| Element | First ionization energy (kJ/mol) |
|---|---|
| chromium | 653 |
| technetium | 687 |